Calculated properties

Ba₂H₃Br (space group P3̄m1), at 300 K / DFT-r2SCAN / lattice thermal conductivity (κl) along [100]: 2.6 W/mK / b-direction phonon thermal conductivity kph: 2.6 W/mK / LTC along the c-axis: 2.3 W/mK
Th₂N₂Te (space group I4/mmm), at 300 K / DFT-r2SCAN / median group velocity of heat-carrying phonons along the direction of highest thermal conductivity: 1.8 km s⁻¹ / median lifetime of heat-carrying phonons along the direction of highest thermal conductivity: 11 ps
VP4O12 (space group Pbcn) / r2SCAN+U / formation energy: -2.35 eV per atom
rhombohedral lanthanum aluminate (101̄4) deposited on cubic boron phosphide (110) / r2SCAN+rVV10 / W_sep: 1.97 J m⁻² / smallest cross-interface atomic separation: 1.48 Å / interfacial dipole energy: -1.94 eV
In4GaAs2Sb3 (space group Imm2), (100) surface, 8.9 Å film / DFT-PBEsol / calculated band-gap energy: 0.62 eV
lanthanum nickel oxide (LaNiO₃) (space group I4/mcm) / r2SCAN+U / (ρλ)_max (worst transport axis): 36.7 ×10⁻¹⁶ Ω m² / current spin polarisation P: 100 %
cadmium beryllium selenide (CdBeSe₂) (space group Pmn2₁) / DFT-r2SCAN / NLO coefficient d_powder: 12.5 pm/V / d_max for E(2ω) ∥ E(ω): 20.7 pm/V / Miller δ: 0.092 pm/V
Pb4SnS5 (space group C2/m) / DFT-PBEsol (remark: without LO-TO splitting) / top zone-centre optical mode: 219 1/cm
Ti-Nb-Al compound TiNb₁₄Al (space group P4/mmm) / DFT-r2SCAN / Vzz(Ti): -0.05 ×10²¹ V/m² / Ti-site field-gradient asymmetry parameter: 0.00 / size of the Ti NMR quadrupolar coupling CQ: 0.321 MHz / highest Ti NQR frequency: 0.069 MHz / Vzz(Al): -0.12 ×10²¹ V/m² / Al-site field-gradient asymmetry parameter: 0.00
Ba₂P₇I (space group P2₁/m) / r2SCAN+rVV10 (remark: without LO-TO splitting) / top zone-centre optical mode: 474 1/cm
C₆H₁₆I₂N₂Pt (space group C2/c) / r2SCAN+rVV10 / energy above the convex hull: 143 meV/atom / cohesive energy per atom: 3.96 eV per atom / calculated density: 3.27 g/cm³ / formation energy with SOC: -0.169 eV per atom
V3Cr3Ga2 (space group R32), (01-12) surface, ending in half a plane of VCr over VCr and 2 Ga / DFT-r2SCAN / average surface formation energy: 2.25 J m⁻² / directionally averaged mean tensile surface stress f: 0.5 N/m
Sr-Pd-Sn compound Sr₂Pd₃Sn₂ (space group C2/m) / DFT-r2SCAN / palladium 4d occupation number per atom: 9.5 / centre of gravity of the occupied Pd 4d states with respect to the Fermi energy: -2.85 eV / tin 5s occupation number per atom: 1.5 / centre of gravity of the occupied Sn 5s states with respect to the Fermi energy: -7.44 eV / tin 5p occupation number per atom: 3.2 / centre of gravity of the occupied Sn 5p states with respect to the Fermi energy: -2.48 eV
marcasite-type ruthenium dinitride / DFT-r2SCAN / cell length a: 4.068 Å / b-axis lattice constant: 4.887 Å / lattice parameter c: 2.709 Å [lab value: a = 4.073, b = 4.888, c = 2.707 Å (on the paper's own axes)]
BaAg4Se3 (space group Cmcm), temperature: 600, carriers: holes, doping: 19 / AMSET, without screening, in r2SCAN with spin-orbit coupling / hole mobility at 600 K (AMSET): 14 cm2/V·s / p-type Seebeck coefficient S (10¹⁹ cm⁻³, 600 K, AMSET): 310 uV/K / maximum p-type power factor at 600 K from AMSET: 3.4 μW/(cm K²)
Mg-In-Sn compound MgIn₆Sn₅ (space group Cmmm) / DFT-r2SCAN / Drude plasma frequency: 7.81 eV / Fermi velocity vF (rms): 11.5 ×10⁵ m/s / ρ·λ: 9.74 ×10⁻¹⁶ Ω m² / smallest principal plasma frequency: 7.56 eV / highest plasma frequency ωp in any direction: 8.10 eV / resistivity scaling figure of merit ρλ for the best axis: 9.24 ×10⁻¹⁶ Ω m²